Simulation summary

## Mn2Zn2As2Te (space group I-4m2)
r2SCAN+rVV10 results
density: 5.56 g/cm³
energy above competing phases: 37 meV/atom
cohesive energy: 3.08 eV/atom

## InBN2 (space group P3m1)
PET-OMAD-S (machine-learned potential) results
volume: 10.5 Å³ per atom

## Mg3Tl (space group Fm-3m)
DFT (PBEsol) results
calculated band gap: 0.00 eV

## CaMgSb (space group I4/mmm)
r2SCAN meta-GGA results
density: 3.87 g/cm³
energy above competing phases: 10 meV/atom
cohesive energy: 2.98 eV/atom
states at Fermi level: 0.20 per eV per atom

## InAsO4 (space group P2/c)
r2SCAN+rVV10 results
density: 6.59 g/cm³
cohesive energy: 4.46 eV/atom

## W3MoS8 (space group Cm), sheet, 2 layers
DFT-LDA results
remark: doubtful
surface electron affinity: 4.27 eV

## RuGa3 (space group P42/mnm)
HSE06 hybrid DFT results
calculated least direct gap: 1.23 eV

## PtNiSi4 (space group R-3m), at a pressure of 2.5 GPa
rev-vdW-DF2 results
calculated band gap: 0.00 eV

## Tl2CdSnTe4 (space group I-42m)
r2SCAN+rVV10 results
energy of formation: -0.38 eV per atom

## YSc2NbN4 (space group I4/mmm)
r2SCAN meta-GGA results
net moment: 0.00 μB per atom

## AcCl2F (space group P63/mmc)
r2SCAN+rVV10 results
exfoliation energy: 12.2 meV/Å²

## Sr2Ca2As2O (space group Cmm2), 2:2 superlattice
mBJ results
hole mass (harmonic mean over directions): 0.518 m_e

## Heusler MgNi2In (space group Fm-3m)
anisotropic Eliashberg theory in r2SCAN results
superconducting temperature by anisotropic Eliashberg theory in r2SCAN: 0.0 K

## TiHfCN (space group P4/mmm)
r2SCAN meta-GGA results
elastic constant C13: 113.6 GPa
elastic constant C33: 531.6 GPa
elastic constant C44: 183.4 GPa
Drude plasma energy (mean over directions): 6.024 eV
Drude plasma energy (in the basal plane): 6.010 eV
Drude plasma energy (along c): 6.051 eV

## BaMnSn (space group P4/nmm)
r2SCAN+rVV10 results
volume: 30.6 Å³ per atom

## A15 Nb3Sb
DFT (PBEsol) results
remark: doubtful
density of states within about 0.4 eV of the Fermi level: 0.575 states/eV per atom

## 2H-ZnS, +2% (0001) biaxial strain
PET-OMat-S (machine-learned potential) results
energy relative to the unstrained cell: 7.252 meV/atom
mean in-plane stress, positive in tension: 2.705 GPa

## KBeSb (space group P-6m2)
r2SCAN meta-GGA results
net moment: 0.00 μB per atom

## KFe2SbO5 (space group P3)
r2SCAN+U results
remark: the magnetic order is undecided
net moment: 0.56 μB per atom

## Sr2BiFeO6 (space group P21/c)
r2SCAN+U results
largest atomic moment: 3.95 μB
magnetisation: 0.00 T
lead of parallel spins over the best other order: -80 meV per magnetic atom

## LiCrAs (space group P4/nmm)
r2SCAN meta-GGA results
net moment: 0.00 μB per atom

## Sr3P2 (space group P-3m1)
LAK results
density: 3.33 g/cm³
measured: Sr3P2 (phase not stated): density = 2.68 g/cm³

## Li2CuFeO4 (space group I-4m2)
r2SCAN+U results
density: 4.74 g/cm³

## rocksalt ScAs
r2SCAN meta-GGA results
volume: 20.5 Å³ per atom
measured: volume = 20.39 Å³/atom (diffraction)

## WMoSeTe3 (space group P3m1), -3% biaxial strain in the (0001) plane
rev-vdW-DF2 results
remark: doubtful
energy relative to the unstrained cell: 24.42 meV/atom

## CaMg2As2 (space group P-3m1), in the CaMg2Sb2 lattice
HSE06@PBE results
calculated smallest direct gap: 1.411 eV

## KLiHgS2 (space group I-4m2)
HSE06 hybrid DFT results
calculated least direct gap: 1.98 eV
density: 4.38 g/cm³
energy above competing phases: 20 meV/atom

## Rb4Tl3In3 (space group Imm2)
r2SCAN+rVV10 results
volume: 37.4 Å³ per atom

## Cs2GeSbAs (space group C2/m)
r2SCAN meta-GGA results
electronic permittivity by r2SCAN: 6.42

## K3NaFeCl6 (space group C2)
r2SCAN+U+rVV10 results
energy of formation: -1.79 eV per atom

## GeSSe (space group P3m1)
LAK results
calculated band gap: 0.60 eV

## MgCuGa2 (space group Cmcm)
r2SCAN, for the best-conducting or the mean polarisation results
remark: above a zero of ε1 at 1.62 eV that is too damped to count
energy of the lowest plasmon for the best-conducting or the mean polarisation: 14.29 eV